Computed values

We ran r2SCAN meta-GGA on Ca1 Cu1 Ge2 Pd1 (space group I-4m2) and found that its absorption of a small sphere in water (400 to 700 nm) is 23 μm²/μm³ and its absorption of a small sphere in water (700 to 1350 nm) is 8.0 μm²/μm³. When As2 C2 Hf3 V1 (space group P3m1) is calculated with r2SCAN meta-GGA, the net magnetic moment is 0.00 μB/atom. When Cr3 Fe1 O8 Zn2 (space group R-3m) is calculated with r2SCAN meta-GGA, the mean spins with what they induce (Fe) is 4.89 μB and the mean spins with what they induce (Cr) is 2.92 μB. We ran r2SCAN meta-GGA on alpha-TeO2 (space group P41212) and found that its volume is 14.9 Å³/atom. Experiment gives it a volume of 14.70 Å³/atom (diffraction). When As1 Ga1 Se1 (space group R-3m) is calculated with r²SCAN+rVV10, the shear modulus is 18 GPa and the Young's modulus is 45 GPa. When a fluorine–magnesium defect pair (F(O)–Mg(Hf)) in monoclinic hafnium(IV) oxide is calculated with HSE06 hybrid DFT (remark: the host may rearrange around F_O–Mg_Hf(+1)), the binding energy (positive if they attract) (F_O(+1) + Mg_Hf(0) → F_O–Mg_Hf(+1)) is 0.54 eV. When Li2SnBr6 (space group R-3) is calculated with r²SCAN+rVV10, the computed band gap is 2.49 eV. We ran DFT (PBEsol) on L12 MnZn3 and found that its phonon-limited resistivity at 300 K is 16.0 μΩ cm. When Ac1 F6 Ni1 (space group C2/m) is calculated with r²SCAN+U, the mean spins with what they induce (Ni) is 1 μB. We ran r2SCAN meta-GGA on Ag1 S2 Y1 (space group P-421m) and found that its formation energy is -1.56 eV/atom. We ran r²SCAN+rVV10 shifted to the HSE06 gap on Cl8 Cs6 Zn1 (space group R-3) and found that its onset of direct absorption at 1 per μm is 5.87 eV, its computed onset above band gap is 0.10 eV, its onset of direct absorption at 10 per μm is 6.24 eV, its direct absorption at 589 nm is 0.00 per μm and its efficiency of an ideal solar cell 0.5 μm thick by direct absorption is 0.0 %. We ran r2SCAN meta-GGA on Pt1 Ru2 Sc3 (space group P4/mmm) and found that its formation energy is -0.89 eV/atom. We ran r²SCAN+D3(BJ) on Ca2NiO3Br (space group P4/nmm) and found that its density of states within about 0.4 eV of the Fermi level is 0.200 states/eV per atom, its spin polarisation near the Fermi level is 65.98 %, its shear modulus (Hill average) is 38.17 GPa, its Young's modulus (Hill average) is 93.82 GPa, its elastic constant C11 is 169.4 GPa and its elastic constant C12 is 59.33 GPa. When Fr3 La1 Nb2 O8 (space group P-3m1) is calculated with r²SCAN shifted to the HSE06 gap, the onset of direct absorption at 1 per μm is 5.89 eV, the computed onset above band gap is 0.25 eV, the onset of direct absorption at 10 per μm is 6.22 eV, the direct absorption at 589 nm is 0.00 per μm and the efficiency of an ideal solar cell 0.5 μm thick by direct absorption is 0.0 %. When C8H5BrCl3N3 (space group P21/m) is calculated with r²SCAN+rVV10, the electron density of states mass is 6.1 m_e, the effective density of conduction states at 300 K is 3.8e+20 per cm³, the distance to the next conduction band is 0.00 eV, the hole mass is 15 m_e, the hole density of states mass is 11 m_e and the effective density of valence states at 300 K is 9.3e+20 per cm³. We ran r2SCAN meta-GGA on Li2 S2 Se1 U1 (space group C2/m) and found that its field gradient Vzz (Se) is 1.40 ×10²¹ V/m², its field gradient's asymmetry (Se) is 0.32, its field gradient Vzz (S) is 1.10 ×10²¹ V/m², its field gradient's asymmetry (S) is 0.50, its quadrupole coupling size (S) is 1.84 MHz and its highest NQR line (S) is 0.959 MHz.